First-principles data

We ran r2SCAN meta-GGA on rubidium copper manganese chloride (Rb2CuMnCl6) (P-3m1) (remark: doubtful) and found that its total magnetic moment per atom is 0.6 μ_B/atom. When Ti2AuAl3 intermetallic (R-3m) is calculated with r2SCAN meta-GGA, the real part of the dielectric function at 633 nm is 0.07 and the imaginary permittivity ε″ at 633 nm is 21. We ran HSE06 hybrid DFT on AlSi2Zr6 (P-62m) (constrained to the Zr6Ga2Al lattice) and found that its calculated E_gap is 0.0 eV. When C7H8N2O2 (Cc) is measured, the optical gap is 2.49 eV (powder, diffuse reflectance). We ran HSEsol on C7H8N2O2 (Cc) and found that its calculated smallest direct gap is 2.728 eV. When Cl3H2Tl (C2/c) is calculated with r2SCAN meta-GGA, the average Bader charge of Tl is 0.80 e, the average Bader charge of H is 0.40 e and the average Bader charge of Cl is -0.53 e. We ran r2SCAN meta-GGA on Hf2CuGa3 intermetallic (R-3m) and found that its imaginary part of the interband dielectric function at 3 eV is 18 and its imaginary part of the interband dielectric function at 5 eV is 14. When magnesium niobium cobalt boride (MgNbCoB6) (Pmma) (spin-orbit: if heavy) is calculated with r2SCAN with the coupling to phonons, the electronic heat capacity coefficient calculated with r2SCAN, after any correction for spin-orbit interaction is 7.94 mJ/(mol K²). We ran HSE06 hybrid DFT on gadolinium scandium oxide (Gd5Sc3O12) (P21/c) and found that its calculated E_gap is 6.0 eV. We ran HSE06 hybrid DFT on ordered Mg0.25Cd0.75Te (110) (I-42m) (Cd2Te2 termination above MgCdTe2, from the bulk band edges) and found that its conduction band minimum below the vacuum level is 4.0 eV. We ran r2SCAN+rVV10 on barium palladium bromide (BaPdBr5) (C2/c) and found that its calculated E_gap is 0.0 eV. When MgPtPdAl intermetallic (F-43m) is calculated with SevenNet-l3i5 (machine-learned potential), the lowest optical-branch frequency at the BZ center (negative for an imaginary mode) is 114.4 1/cm. When Y4TeSe3 (Pm-3m) is calculated with r2SCAN+rVV10, the imaginary part of the interband dielectric function at 0.5 eV is 6.4, the imaginary part of the interband dielectric function at 0.75 eV is 3.2, the imaginary part of the interband dielectric function at 1 eV is 2.3, the imaginary part of the interband dielectric function at 1.25 eV is 2.0, the imaginary part of the interband dielectric function at 1.5 eV is 2.0 and the imaginary part of the interband dielectric function at 2 eV is 1.6.